Computed values

With MACE-MPA-0 (machine-learned potential), we obtain for Na2NiPd2Se4 (Fmmm) (remark: doubtful: it relaxed to a cell whose proportions differ from the given one's by over 8%) a volume of 22.4 Å³ per atom. With optB86b-vdW, we obtain for MnWO4 (P2/c) a volume of 11.3 Å³ per atom. In the lab, MnWO4 (P2/c) shows a volume of 11.50 Å³/atom (diffraction). Calculations on hexagonal CoTiB (P-62m, #189) with r²SCAN yield a volume of 10.1 Å³ per atom. With r²SCAN, we obtain for the random-alloy phase of Y1.25Er3.75Si3 (P63/mcm, #193) a volume of 23.8 Å³ per atom. Calculations on Ni2Au (P-3) with r²SCAN yield a volume of 12.9 Å³ per atom. With HSE, we obtain for trigonal ordered In0.5Ga0.5As (P3m1, #156) (2 + 2 superlattice) a volume of 25.6 Å³ per atom. Calculations on MgSiN2 (Pna21) with r²SCAN yield a volume of 10.7 Å³ per atom. With r2SCAN+rVV10, we obtain for monoclinic C32H32N2O4Zn (C2, #5) a volume of 9.1 Å³ per atom.